DFT-r2SCAN run on U10C2S3 (space group P-3m1) finished: theoretical density = 15.38 g/cm3, energy relative to competing phases = 60 meV per atom, cohesive energy Ec = 5.99 eV atom⁻¹, density of states at the Fermi level = 1.64 per eV per atom
DFT-r2SCAN run on B2 TaRu (space group Pm-3m) finished: transport spin polarization (negative if minority spins dominate) = 33 %, smallest principal plasma frequency = 6.41 eV, ωp (maximum over directions) = 6.41 eV, ρλ product = 6.5 10⁻¹⁶ Ω m², resistivity–mean free path product along the most favorable axis = 6.5 10⁻¹⁶ Ω m², (ρλ)_max (worst axis) = 6.5 10⁻¹⁶ Ω m²
PBE+D3(BJ) run on SnSSe, sheet, two layers, parallel, S over Se finished: interlayer binding energy of the bilayer = 0.197 J m-2
r²SCAN+rVV10 run on C1 I4 Y3 (space group C2/m) finished: ratio of the largest to the intermediate principal plasma frequency = 6.4
r²SCAN+rVV10 run on Mo3 Se6 Sn7 (space group P-6m2) finished: atomic volume = 24.0 Å^3/atom
DFT-r2SCAN run on Cd2 O7 S2 (space group Pm) finished: calculated Eg (direct) = 4.13 eV
an estimate of Ce³⁺'s light (PBEsol ΔSCF and a learned potential's force constants, scaled to measurement) run on orthorhombic cesium calcium iodide (space group Pnma) finished: estimated Ce³⁺ 5d→4f emission energy = 3.23 eV
DFT-r2SCAN run on Ge2 S2 Sr1 (space group P-3m1) finished: enthalpy of formation = -1.08 eV atom⁻¹
DFT-PBEsol run on As1 B2 Sb1 (space group R3m), uniaxial [0001] strain of -1.5% finished: a = 3.550 Å, unit-cell edge length c = 17.13 Å, theoretical density = 5.817 g/cm3, ⟨dNN⟩ = 2.105 Å, shortest Sb–neighbor distance in the first coordination shell = 2.195 Å, maximum distance from Sb to its first-shell neighbors = 2.245 Å
Stillinger-Weber (force field) run on ordered ZnSe0.5S0.5 (space group P-4m2) finished: atomic volume = 21.5 Å^3/atom
DFT-HSE06 run on PbThF6 (space group P-6) finished: calculated Eg (direct) = 7.19 eV
DFT-r2SCAN run on Li3MnCuAs2 (space group Pnma) finished: theoretical density = 4.19 g/cm3, cohesive energy Ec = 3.12 eV atom⁻¹
r²SCAN+rVV10 run on RbGdS2 (space group R-3m) finished: theoretical density = 4.62 g/cm3, energy relative to competing phases = -184 meV per atom, cohesive energy Ec = 4.96 eV atom⁻¹
r²SCAN+rVV10 run on Na2Se3 (space group Cmc21) finished: net magnetization = 0.00 μ_B/atom
DFT-r2SCAN run on Ca2 Cu2 N3 Sr1 (space group I4/mmm) finished: enthalpy of formation = -0.62 eV atom⁻¹
DFT-r2SCAN run on thorium digermanide (ThGe2) (space group Cmcm) finished: solar absorptance αs (flat surface) = 43 %, −ε′/ε″ (300 nm) = 0.15, optical reflectance for 300 nm light = 49 %, daylight transmittance at a film thickness of 10 nm = 25 %, reflectance difference between polarizations at 300 nm = 7 points, ωp,mid/ωp,max (principal values) = 0.89